Simulation summary

formula  space group  case  theory  remark  result  experiment
TiHfZrTaSe₈  Cm  at 1 GPa  BEEF-vdW  -  volume 24.1 Å³/atom  -
HfTiPd  P4/nmm  -  r2SCAN meta-GGA  -  permittivity at 633 nm (ε1) -11; permittivity at 633 nm (ε2) 25  -
Bi₂TeI  R3̄m  -  r²SCAN+rVV10  -  states at Fermi level with spin-orbit coupling 0.11 per eV per atom  -
Co₂RhAl₈  Immm  -  r2SCAN meta-GGA  -  shear modulus 75.1 GPa; Young's modulus 192 GPa; Poisson ratio 0.28; density 4.78 g/cm³; hydrostatic bulk modulus 142 GPa; universal anisotropy index 0.85  -
K₂TiAs₂  Ibam  niobium-on-titanium substitution, 1 in 6  HSE06 hybrid DFT  -  theoretical gap between filled and empty levels 0.473 eV; net spin moment of the cell 1 μB; largest spin moment on one atom 0.390 μB  -
Gd₃AlO₆  Cmc2₁  neutral oxygen-site vacancy (site 4 of 4), 40-atom cell  DFT (PBEsol)  -  net spin moment of the cell 84 μB; largest spin moment on one atom 6.855 μB  -
RbPaNb₂O₈  P3̄m1  -  r2SCAN meta-GGA  -  theoretical band gap 3.79 eV  -
BiSb7Te12  C2/m  Te vacancy, site 8j at 0.03 0.38 0.35  r²SCAN+rVV10 with HSE06 band edges  further charges may be stable  zero phonon line (hole capture at charge +1) 0.29 eV; relaxation energy (hole capture at charge +1) 0.16 eV; mean phonon energy (hole capture at charge +1) 12 meV; lower bound on the Huang Rhys factor (hole capture at charge +1) 14.0; classical barrier to nonradiative capture (hole capture at charge +1) 0.03 eV  -
RhPt₃Sn₄  P2/m  -  r2SCAN meta-GGA  -  field gradient Vzz (Rh) -8.21 ×10²¹ V/m²; field gradient's asymmetry (Rh) 0.13  -
LaGdIn6  P4/mmm  -  r2SCAN meta-GGA  -  field gradient Vzz (La) 1.75 ×10²¹ V/m²; field gradient's asymmetry (La) 0.10; quadrupole coupling size (La) 8.74 MHz; highest NQR line (La) 1.87 MHz; field gradient Vzz (Gd) -2.33 ×10²¹ V/m²; field gradient's asymmetry (Gd) 0.10  -
Sc6OsBi2  P-62m  -  r2SCAN meta-GGA  -  magnetic moment 0.00 μB/atom  -
amorphous Se₀.₇Sb₀.₁₅Si₀.₁₅  -  -  r²SCAN+rVV10  a learned potential made the glass; this method failed its lab check; its conductivities tend to be low  Allen-Feldman thermal conductivity (600 K) 0.133 W/(m K)  -
Pd2Si  P-62m  -0.75% uniaxial strain along [11-20]  HSE06 hybrid DFT  -  volume 14.0 Å³/atom  unstrained Pd2Si (P-62m): volume = 13.94 Å³/atom (diffraction)
Tl₂MgCdBr₆  R3̄  -  r²SCAN+rVV10  -  energy above hull 53 meV/atom; cohesive energy 2.85 eV/atom; density 5.71 g/cm³; formation energy with spin-orbit coupling -1.135 eV/atom  -
MgCuInS3  Cm  -  DFT (PBEsol)  -  volume 21.3 Å³/atom  -
KIn4Br5  I4/m  -  r²SCAN+rVV10  -  field gradient Vzz (K) 0.33 ×10²¹ V/m²; field gradient's asymmetry (K) 0.00; quadrupole coupling size (K) 0.482 MHz; highest NQR line (K) 0.241 MHz; field gradient Vzz (In) 0.95 ×10²¹ V/m²; field gradient's asymmetry (In) 0.18  -
Zn4P6N12Se  I-43m  -  r2SCAN meta-GGA  -  energy above hull 0.0 meV/atom; cohesive energy 4.43 eV/atom; density 4.14 g/cm³  density = 4.12 g/cm³ (cubic, calculated from X-ray cell)
TaNb3V8  P3m1  -  r2SCAN meta-GGA  -  absorption of a small sphere in water (400 to 700 nm) 9.5 μm²/μm³; absorption of a small sphere in water (700 to 1350 nm) 2.9 μm²/μm³  -
SmNiGa  Pnma  -  r2SCAN meta-GGA  -  interband ε2 (0.5 eV) 88; interband ε2 (0.75 eV) 62; interband ε2 (1 eV) 42; interband ε2 (1.25 eV) 22; interband ε2 (1.5 eV) 18; interband ε2 (2 eV) 21  -
Li2FeSiO4  Pmn21  -  HSE06, on the structure from r²SCAN+U  -  electronic permittivity 2.91  -
HfTiZnGa  I-4m2  (100) surface, 8.2 Å film  DFT-LDA  -  density of states within about 0.2 eV of the Fermi level 1.079 states/eV per atom  -
NbW₃S₆Se₂  P6̄m2  neutral selenium-on-sulfur antisite (site 1 of 3), 36-atom cell  GFN1-xTB (tight binding)  -  density of states within about 0.4 eV of the Fermi level 0.343 states/eV per atom  -
copper indium sulfide (110) [I4̄2d]/Bi₂Al₄O₉(010) [Pbam]  -  -  r²SCAN+rVV10  -  work of separation 0.42 J/m²; shortest distance across 2.11 Å; interface dipole 1.32 eV  -
Ti₃NiC  Cmcm  -  r2SCAN meta-GGA  -  states at the Fermi level per eV per atom of its element (Ti 3d) 0.78; states at the Fermi level per eV per atom of its element (Ni 3d) 0.49; states at the Fermi level per eV per atom of its element (C 2p) 0.063  -